{"formula": "Li3MnTeO6", "sg": "C2", "xc": "r2SCAN+U", "electron effective mass [mₑ]": 14.00}
{"formula": "orthorhombic FeRuSi", "sg": "Cmcm", "xc": "DFT-r2SCAN", "ρ [g cm⁻³]": 8.23, "cohesive energy per atom [eV/atom]": 5.56, "DOS at E_F [per eV per atom]": 0.586}
{"formula": "orthorhombic HfPtO4", "sg": "Cmmm", "case": "started as Cmmm", "xc": "rev-vdW-DF2", "energy per atom referenced to the I41md structure [meV/atom]": -17.95}
{"formula": "hexagonal TiAgSn", "sg": "P63/mmc", "xc": "DFT-r2SCAN", "plasma frequency [eV]": 2.00, "root mean square (RMS) electron velocity on the Fermi surface [×10⁵ m/s]": 2.57, "ρλ [×10⁻¹⁶ Ω m²]": 36.9, "smallest intraband plasma frequency [eV]": 1.30, "ω_p,max [eV]": 2.93, "resistivity × MFP along the best axis [×10⁻¹⁶ Ω m²]": 21.2}
{"formula": "orthorhombic DyNiGa2", "sg": "Cmcm", "xc": "DFT-r2SCAN", "4p orbital population per Ga atom (occupied states)": 2.3, "Ga 4p-band center vs. E_F (occupied states) [eV]": -2.94}
{"formula": "Ca2ZnSi2O7", "sg": "P-421m", "xc": "DFT-PBE", "E_form [eV/atom]": -2.74}
{"formula": "orthorhombic RbMg2Cd2Sb3", "sg": "Pmmm", "case": "121Sb Mössbauer spectrum", "xc": "r2SCAN+rVV10", "site-averaged isomer shift δ_IS (rel. to InSb) [mm/s]": 0.39}
{"formula": "Ag (110) on Te2SO7 (010), coincidence cell 2", "xc": "r2SCAN+rVV10 with HSE06 band edges", "remark": "this method failed a lab check: a barrier's change between two metals on one substrate", "n-type Schottky barrier [eV]": 0.389, "p-type Schottky barrier [eV]": 4.44}
{"formula": "hexagonal SrYPt2As2", "sg": "P63/mmc", "xc": "DFT-r2SCAN", "v_F,rms [×10⁶ m/s]": 0.65, "Allen–Dynes logarithmically averaged phonon energy [meV]": 11, "α²F(ω)/ω-weighted RMS phonon energy [meV]": 13, "EPC constant λ × second moment of the phonon energy ⟨ω²⟩ [meV²]": 74, "λ-weighted median phonon energy [meV]": 9.8, "high-energy cut-off of the phonon spectrum [meV]": 30}
{"formula": "tetragonal Ga2GeTe", "sg": "I-42d", "xc": "HSE06 with spin–orbit coupling", "thermoelectric power of the undoped crystal at 600 K [uV/K]": -539, "thermoelectric power of the undoped crystal at 900 K [uV/K]": -364}
{"formula": "monoclinic Na2CuBr4", "sg": "C2/m", "xc": "r2SCAN+U+rVV10", "3d orbital population per Cu atom (occupied states)": 9.5, "centre of gravity of the occupied Cu 3d states with respect to the top of the valence band [eV]": -3.22, "4p orbital population per Br atom (occupied states)": 5.6, "centre of gravity of the occupied Br 4p states with respect to the top of the valence band [eV]": -1.60}
{"formula": "orthorhombic CoNi3Cu2Sn2", "sg": "Fmmm", "case": "at 3 GPa", "xc": "DFT-r2SCAN", "volume [Å3/atom]": 12.7}
{"formula": "Sr2Pd6GaSi", "sg": "C2/m", "xc": "DFT-r2SCAN", "4d orbital population per Pd atom (occupied states)": 9.5, "Pd 4d-band center vs. E_F (occupied states) [eV]": -2.96, "4s orbital population per Ga atom (occupied states)": 1.3, "Ga 4s-band center vs. E_F (occupied states) [eV]": -6.83, "4p orbital population per Ga atom (occupied states)": 2.4, "Ga 4p-band center vs. E_F (occupied states) [eV]": -2.68}
{"formula": "perovskite KCoF3", "sg": "Pm-3m", "xc": "BLYP", "volume [Å3/atom]": 14.3, "measured": "volume = 13.49 Å³/atom (diffraction)"}
{"formula": "tetragonal Co9ZnGa2", "sg": "P4/mmm", "case": "at 4 GPa", "xc": "DFT-PBEsol", "magnetization M [μB per atom]": 1.03}
{"formula": "tetragonal Y5ZnSi2", "sg": "I4/mcm", "xc": "DFT-r2SCAN", "L*": 72, "CIELAB red-green coordinate a*": -1, "yellowness (b*)": 6, "CIELAB chroma C*": 6}
{"formula": "Ce(BH4)3", "sg": "Fm-3c", "xc": "DFT-r2SCAN", "E_above_hull [meV/atom]": 0.0, "cohesive energy per atom [eV/atom]": 3.49, "ρ [g cm⁻³]": 1.60}
{"formula": "orthorhombic antiperovskite Ca3GeO", "sg": "Pnma", "xc": "DFT-r2SCAN", "m*_h,b [mₑ]": 0.15, "hole effective mass along the c axis [mₑ]": 0.17, "hole eff. mass (a direction) [mₑ]": 0.18}
{"formula": "chalcopyrite copper gallium sulfide", "xc": "revPBE+D3", "remark": "without LO-TO splitting", "ω_max(Γ) [cm⁻¹]": 371, "measured": "highest zone-centre phonon = 372 cm⁻¹ (chalcopyrite, Raman spectroscopy)"}
{"formula": "tetragonal MgV2Ni9", "sg": "P4/mmm", "xc": "DFT-r2SCAN", "E_form [eV/atom]": -0.18}
{"formula": "Cr2FeIr6", "sg": "Fmmm", "xc": "DFT-r2SCAN", "Cr 3d PDOS at E_F (states/eV/Cr atom)": 0.53, "Fe 3d PDOS at E_F (states/eV/Fe atom)": 0.54, "Ir 5d PDOS at E_F (states/eV/Ir atom)": 0.75}
{"formula": "rhombohedral Ba2CoB6O12", "sg": "R-3", "case": "neutral V_Ba center, Ba-rich", "xc": "r2SCAN+U", "Δμ_tot [μ_B]": 2}
{"formula": "HgCd(SCN)4", "sg": "I-4", "xc": "DFT-r2SCAN", "electric field gradient V_zz at Cd [×10²¹ V/m²]": 4.77, "asymmetry parameter η of the Cd EFG tensor": 0.00, "asymmetry parameter η of the C EFG tensor": 0.03, "electric field gradient V_zz at N [×10²¹ V/m²]": -2.99, "asymmetry parameter η of the N EFG tensor": 0.63}
{"formula": "trigonal TaW3S5Se3", "sg": "P3m1", "case": "Nb_W center (site 1 of 3), 1 in 9", "xc": "r2SCAN+D3(BJ)", "N(E) within ~0.4 eV of E_F [states/eV per atom]": 0.254}